Calculated properties

Li₂CN₂ (dilithium cyanamide) [I4/mmm, tetragonal], (001)-plane biaxial strain: +3% by DFT (LDA) => conduction-band effective mass 0.75 mₑ
MgMn₅As₄ [Aea2, orthorhombic], transition: Néel by r2SCAN fit to orders, Monte Carlo => Néel temperature TN from a fit to the energies of magnetic orderings 559 K
Li₃Sb (trilithium antimonide) [Fm3̄m, cubic], [110] axis strained uniaxially by +0.8% by PET-OMat-S+D3(BJ) (machine-learned potential) => cell volume per atom 16.1 Å³/atom [experiment: unstrained Li3Sb (Fm-3m): volume 17.75 Å³/atom (diffraction)]
Li₂O (dilithium oxide) [Fm3̄m, cubic], (001)-plane biaxial strain: -3% by DFT-PBEsol => calculated density 2.186 g/cm³, average distance from each atom to its closest neighbor 1.947 angstrom, min. Li–1NN distance 1.947 angstrom, maximum first-shell Li–neighbour separation r_max 1.947 angstrom, lattice strain Δd/d0 of the (001) planes 0.650 % [experiment: unstrained Li2O (Fm-3m): density 2.013 g/cm³ (given as specific gravity)]